## Mn$_5$O$_8$ [C2/m]
r²SCAN+U results
bandgap pressure coefficient α$_P$: -56.5 meV/GPa
calculated ∂E$_g$/∂(ln V): 4.30 eV
calculated dE_g^dir/d ln V: 0.64 eV
logarithmic derivative of the magnetic moment with respect to volume: 0.24
bulk modulus of elasticity: 76.0 GPa

## SrTaON$_2$ [C2/m]
r2SCAN results
bandgap pressure coefficient α$_P$: 9.7 meV/GPa
calculated ∂E$_g$/∂(ln V): -1.18 eV
bulk modulus of elasticity: 122 GPa

## calcium metastannate [P2$_1$/c]
r2SCAN results
bandgap pressure coefficient α$_P$: 43.9 meV/GPa
calculated ∂E$_g$/∂(ln V): -5.52 eV
calculated dE_g^dir/d ln V: -5.39 eV
bulk modulus of elasticity: 126 GPa
measured: CaSnO3 (Pnma): bulk modulus 167.2 GPa (powder, ultrasonic interferometry)

## β-zirconium(IV) fluoride
r2SCAN results
bandgap pressure coefficient α$_P$: 21.7 meV/GPa
calculated ∂E$_g$/∂(ln V): -2.96 eV
calculated dE_g^dir/d ln V: -2.95 eV
bulk modulus of elasticity: 137 GPa

## Cr(C3H6O)2(SCN)2 [P-1]
r²SCAN+rVV10 results
bandgap pressure coefficient α$_P$: -246 meV/GPa
calculated ∂E$_g$/∂(ln V): 3.00 eV
calculated dE_g^dir/d ln V: 3.00 eV
logarithmic derivative of the magnetic moment with respect to volume: 0.09
bulk modulus of elasticity: 12.2 GPa

## LaGaZrO$_5$ [C2/c]
r2SCAN results
bandgap pressure coefficient α$_P$: 53.8 meV/GPa
calculated ∂E$_g$/∂(ln V): -5.87 eV
bulk modulus of elasticity: 109 GPa

## BaHfV$_2$O$_8$ [P-3m1]
r2SCAN results
bandgap pressure coefficient α$_P$: 13.4 meV/GPa
calculated ∂E$_g$/∂(ln V): -0.93 eV
calculated dE_g^dir/d ln V: -0.93 eV
bulk modulus of elasticity: 69.4 GPa

## Li$_2$SrThF$_8$ [I-4]
r2SCAN results
bandgap pressure coefficient α$_P$: 36.2 meV/GPa
calculated ∂E$_g$/∂(ln V): -2.43 eV
calculated dE_g^dir/d ln V: -2.68 eV
bulk modulus of elasticity: 67.0 GPa